barium antimonide BaSb3 [C2/m]
functional: r²SCAN+SOC
remark: The undoped crystal's own electrons and holes change the coefficient by 10 μV/K or more up to 10²⁰ per cm³ at 300 K, up to 10²⁰ at 600 K and up to 10²¹ at 900 K, and the second set's often at heavier doping and lower temperature too. Those values, of which some even have their sign reversed, hang on the overlap, and on giving electrons and holes the same relaxation time. r2SCAN can close a real gap. HSE06 gives these bands no gap
undoped conductivity over relaxation time (best conducting, 300 K): 96 ×10¹⁸ per Ω m s
undoped conductivity over relaxation time (best conducting, 600 K): 97 ×10¹⁸ per Ω m s
undoped conductivity over relaxation time (best conducting, 900 K): 100 ×10¹⁸ per Ω m s
undoped conductivity over relaxation time (second, 300 K): 42 ×10¹⁸ per Ω m s
undoped conductivity over relaxation time (second, 600 K): 44 ×10¹⁸ per Ω m s
undoped conductivity over relaxation time (second, 900 K): 46 ×10¹⁸ per Ω m s

m-ZrO2, La–Y complex (La_Zr–Y_Zr)
functional: PBE0
binding energy (positive if they attract) (La_Zr(0) + Y_Zr(0) → La_Zr–Y_Zr(0)): 0.83 eV
binding energy (positive if they attract) (La_Zr(-1) + Y_Zr(-1) → La_Zr–Y_Zr(-2)): -0.12 eV

silver vanadium fluoride AgVF6 [P4_2/mcm]
functional: r²SCAN+SOC
remark: The undoped crystal's own electrons and holes change the coefficient by 10 μV/K or more up to 10¹⁹ per cm³ at 900 K, and the second set's often at heavier doping and lower temperature too. Those values hang on the gap, and on giving electrons and holes the same relaxation time. r2SCAN usually makes a gap too narrow. HSE06 gives these bands a gap of 2.40 eV; The holes are so heavy that they may hop rather than move in bands, which the calculation assumes
undoped conductivity over relaxation time (600 K): 7.7e-05 ×10¹⁸ per Ω m s
undoped conductivity over relaxation time (900 K): 0.0050 ×10¹⁸ per Ω m s

tantalum molybdenum selenide TaMo3Se8 [Pm]
functional: rVV10
density of states within about 0.4 eV of the Fermi level: 0.363 states/eV per atom

I23 Bi12GeO20(100) on C2/c BiVO4(010)
functional: r²SCAN+rVV10
work of separation: 0.780 J/m²
shortest distance across: 2.11 Å

RuOF3 [P2_12_12_1]
functional: r2SCAN meta-GGA
isochoric specific heat at 298 K: 0.548 J/(g K)

hafnium chromium phosphide HfCrP [P-62m]
functional: GGA-PBEsol
remark: without LO-TO splitting
highest zone-center phonon frequency: 415 cm-1

KCuZrCl6 [P-31c]
functional: r²SCAN+rVV10
volume: 27 Å³/atom

c-BN(110) deposited on hexagonal CdSe(11-20)
functional: r²SCAN+rVV10
work of separation: 0.30 J/m²
shortest distance across: 2.77 Å
interface dipole: 0.34 eV

amorphous Si4O5N2, Ni on Si's site
functional: HSE06 hybrid DFT
remark: this method failed its lab check in oxides; a learned potential made the glass; HSE06 spreads holes too much in silica; the carrier often lies away from the defect
standard deviation over sites of the transition level above valence band (+1/0): 0.38 eV

magnesium scandium chromium selenide Mg2ScCr3Se8 [R-3m], calculated at 600 K
functional: r2SCAN meta-GGA
frequency below which heat is carried in 100 nm grains (50%): 53 cm-1
frequency below which heat is carried in 100 nm grains (90%): 120 cm-1

Er-Pt-Sn compound ErPt2Sn [P6_3/mmc]
functional: r2SCAN meta-GGA
interband ε2 (0.5 eV): 40
interband ε2 (0.75 eV): 19
interband ε2 (1 eV): 31
interband ε2 (1.25 eV): 32
interband ε2 (1.5 eV): 15
interband ε2 (2 eV): 11

lithium silver neptunium sulfide LiAg2NpS4 [P2/m]
functional: r2SCAN meta-GGA
states at the Fermi level per eV per atom of its element (Ag 4d): 0.021
states at the Fermi level per eV per atom of its element (Np 6d): 0.003
states at the Fermi level per eV per atom of its element (Np 5f): 0.19
states at the Fermi level per eV per atom of its element (S 3p): 0.053

potassium copper sulfide KCuS [P6_3/mmc]
functional: GGA-PBEsol
hole mass (harmonic mean over directions): 0.242 m_e

barium indium oxide BaIn2O4 [P2_1/m]
functional: r2SCAN meta-GGA
volume: 16 Å³/atom
experiment: BaIn2O4 (P21/c): volume 14.68 Å³/atom (diffraction)

rock-salt ScS [Fm-3m], Y substituting for Sc, 1 in 27
functional: r2SCAN meta-GGA
substitution energy: -0.1 eV